DFT results

At the DFT-HSE06 level, Cr2O3 [R-3, rhombohedral] shows a calculated direct band gap of 4.27 eV. In experiments on Cr2O3 (corundum, R-3c), the smallest direct gap is 3.2 eV (film, 300 K, UV-Vis-IR absorption). At the DFT-HSE06 level, MgCuAs [Pnma] shows a calculated direct band gap of 0.54 eV, a calculated band gap with SOC of 0.41 eV and a calculated minimum vertical band gap in the presence of SOC of 0.52 eV. According to DFT-HSE06, BaMg2O3 [Cmc21, orthorhombic] has a calculated direct band gap of 5.14 eV, a calculated band gap with SOC of 5.04 eV, a calculated density of 4.30 g/cm^3 and an E_compound − E_competing phases of 76 meV/atom. At the B3LYP level, CsCeCdSe3 [Cmcm, orthorhombic] (on the r2SCAN+rVV10 structure) shows a calculated direct band gap of 3.45 eV. Experimentally, it has a band gap of 2.4 eV (orthorhombic). According to DFT-HSE06, InCr(BO3)2 [R-3] has a calculated direct band gap of 5.03 eV. At the DFT-HSE06 level, NiVO4 [Imma] shows a calculated direct band gap of 2.07 eV. At the DFT-HSE06 level, TlGa2Cl8 [C2/m, monoclinic] shows a calculated direct band gap of 0.96 eV and a calculated band gap with SOC of 0.92 eV. According to DFT-HSE06, CsLiTiCl6 [P312, trigonal] has a calculated direct band gap of 3.69 eV and a calculated band gap with SOC of 3.66 eV. According to DFT-HSE06, Ra4Te3Se [Cmmm, orthorhombic] has a calculated direct band gap of 2.58 eV, a calculated band gap with SOC of 2.29 eV and a calculated minimum vertical band gap in the presence of SOC of 2.29 eV. According to DFT-HSE06, SrMnF6 [Fm-3m, cubic] has a calculated direct band gap of 5.80 eV. According to DFT-r2SCAN, PbRhIO6 [P312] has a calculated direct band gap of 1.67 eV and a calculated band gap with SOC of 0.97 eV. At the DFT-HSE06 level, Ba3Fe2MoO9 [P-3m1] shows a calculated direct band gap of 3.38 eV.